Computed values

Q: What does HSE06 give for LuHfTaO6 (space group Pc)?
A: The calculated band gap E_g is 5.02 eV.

Q: What does r²SCAN+rVV10 give for MoSi2-type PdTi2 (+1.5% biaxial strain parallel to (110), zero out-of-plane strain)?
A: The calculated band gap E_g is 0.00 eV.

Task: estimate the LDA result for RhAsS(010) (space group Pca21, #29) (film thickness 17.3 Å).
Answer: calculated band gap E_g 0.21 eV
As measured, bulk RhAsS (phase not stated) has a band gap of 1.2 eV.

Task: estimate the PBEsol+SOC result for ZnCo2Lu3 (space group P4/mmm, #123).
Answer: calculated band gap E_g 0.00 eV

Q: What does AM05 give for Cs2TeI6 (space group Fm-3m)?
A: The calculated band gap E_g is 1.47 eV.
When it is measured, the band gap is 1.5 eV (indirect).

Q: What does HSE06 give for GaInCuAgTe4 (space group I-4, #82)?
A: The calculated band gap E_g is 1.11 eV.

Q: What does HSE06 give for Co2KCs3Br8 (space group P-3m1, #164)?
A: The calculated band gap E_g is 4.21 eV.

Task: estimate the SCAN+rVV10 result for cubic MnCaO3 (remark: not the ground state).
Answer: calculated band gap E_g 0.51 eV
When MnCaO3 (Pnma) is measured, the band gap is 1.55 eV (onset of optical conductivity).